Simulation summary

According to r2SCAN, orthorhombic Cr13W3 (Amm2) has a mean atomic volume of 13.4 A^3/atom.
According to SevenNet-0 (machine-learned potential), trigonal CoO2Se2Sr2Zn (P3m1) (remark: not the ground state) has a mean atomic volume of 21.4 A^3/atom.
According to HSE06, hexagonal C3Ga3Sc (P63/mmc) has a mean atomic volume of 12.0 A^3/atom.
According to r2SCAN, CaAlSiO4F (C2/c) has a mean atomic volume of 10.8 A^3/atom. In experiments on it, the volume is 10.76 Å³/atom (diffraction).
At the r2SCAN level, tetragonal CaHfRh2 (P4/mmm) shows a mean atomic volume of 18.6 A^3/atom.
At the PET-MAD-S 1.6 (machine-learned potential) level, SnGeCSi5 (P222) shows a mean atomic volume of 18.9 A^3/atom.
At the r2SCAN level, tetragonal CoCrV4 (P4/mmm) shows a mean atomic volume of 12.6 A^3/atom.
At the r2SCAN level, monoclinic CdPSb (C2) shows a mean atomic volume of 26.9 A^3/atom.
According to HSE12s, tetragonal Cu2HgSc3 (P4/mmm) has a mean atomic volume of 18.9 A^3/atom.
According to PBEsol, rhombohedral ZnSiAs2 (zinc silicon arsenide) (R3m) ((11-20) in-plane biaxial strain of +1%) has a mean atomic volume of 21.8 A^3/atom.
According to PBEsol, rhombohedral Hf2InN (R3m) has a mean atomic volume of 16.4 A^3/atom.
At the B3LYP level, orthorhombic CaB2O4 (calcium metaborate) (Cccm) shows a mean atomic volume of 9.9 A^3/atom. Measurements on CaB2O4 (Pccn) find a volume of 10.35 Å³/atom (diffraction).
According to MACE-MPA-0 (machine-learned potential), rhombohedral Ag4InO8Y3 (R-3m) has a mean atomic volume of 16.8 A^3/atom.
At the r2SCAN level, trigonal CCr3GaN (P-3m1) shows a mean atomic volume of 10.8 A^3/atom.
At the r2SCAN level, AcTiO3 (Pm-3m) shows a mean atomic volume of 12.8 A^3/atom.
At the r2SCAN level, monoclinic AlGa4P4Sb (Cm) shows a mean atomic volume of 21.8 A^3/atom.